Computed values

formula & symmetry & system & theory & remark & result & measured \\
\hline
Sn2Ag3Ge3P6 & I-43m, #217 & - & r2SCAN+rVV10 & - & volume 20.6 Å³/atom & volume 20.26 Å³/atom (diffraction) \\
In2ZnBaGe & Imm2, #44 & - & r2SCAN & - & mean Bader charge (Ba) 1.26 e; mean Bader charge (Zn) -0.09 e; mean Bader charge (In) -0.16 e; mean Bader charge (Ge) -0.84 e & - \\
Al5CuPtLa & Imm2, #44 & - & r2SCAN & - & elastic constant (C11) 180 GPa; elastic constant (C12) 72.2 GPa; elastic constant (C13) 52.7 GPa; elastic constant (C22) 190 GPa; elastic constant (C23) 68.4 GPa; elastic constant (C33) 182 GPa & - \\
CoMnSc2O6 & P21/c & - & HSE06 & - & electronic permittivity 5.61; refractive index 2.37; birefringence 0.097; reflectance below the gap 0.165; electronic polarisability 14.5 Å³ per formula unit & - \\
ZnRu4Ta3 & P4/mmm, #123 & - & r2SCAN & - & formation energy -0.46 eV/atom & - \\
GeAs4S8 & F-43m & - & r2SCAN & - & mean longitudinal polar phonon 27 meV & - \\
CaAgLi2F8 & C2/m, #12 & - & r2SCAN & - & electron effective mass 5.80 m_e & - \\
C7H5LaO7S & P-1 & - & r2SCAN+rVV10 & - & bulk over shear modulus 2.76; longitudinal sound speed 4.86 km/s; transverse sound speed 2.40 km/s; mean sound speed 2.69 km/s; Debye temperature 362 K; minimum lattice thermal conductivity 1.1 W/(m K) & - \\
SrMg3Pd2 & P6/mmm & - & r2SCAN & - & bulk modulus 58 GPa & - \\
Al2BiLaO6 & R3, #146 & - & r2SCANh & - & calculated least direct gap 4.82 eV; calculated band gap with spin-orbit coupling 4.05 eV; density 7.60 g/cm³; energy above competing phases 38 meV/atom & - \\
Ag3HgRu4O12 & R3 & - & r2SCAN & the magnetic order is undecided & magnetisation 0.01 T; size of the spin polarisation at Fermi level 7 %; lead of parallel spins over the best other order -76 meV per magnetic atom & - \\
CdC2O2N2H6I2 & P-1, #2 & electrons as charge carriers & HSE06 + spin-orbit coupling & - & highest power factor over relaxation time (300 K) 13 ×10¹⁰ W/(m K² s); highest power factor over relaxation time (600 K) 27 ×10¹⁰ W/(m K² s); highest power factor over relaxation time (900 K) 39 ×10¹⁰ W/(m K² s) & - \\
W–Al–Ni amorphous alloy (73 at.% W, 20 at.% Al and 7 at.% Ni) & - & - & r2SCAN & a learned potential made the glass & density 15.263 g/cm³; mean coordination 12.557; mean bond length 2.818 Å; formation energy 0.253 eV/atom & - \\
TiMo2AlC2 & P63/mmc & (10-11) surface, ending in Al (out of AlC) over Mo, Mo, C (out of AlC), Ti, C, AlC and Mo & r2SCAN & - & work function 4.15 eV & - \\
Hg3(PO4)Cl & P213 & - & r2SCAN & - & gap slope with pressure 41.9 meV/GPa; calculated gap slope with log volume -2.98 eV; calculated least direct gap slope with log volume -2.99 eV; hydrostatic bulk modulus 71.1 GPa & - \\
Mo3Ti3B4 & Amm2, #38 & - & Meep, on r2SCAN & - & contrast of the mask's dense lines 93.6 %; mask's difference in best focus between two pitches 7.5 nm & - \\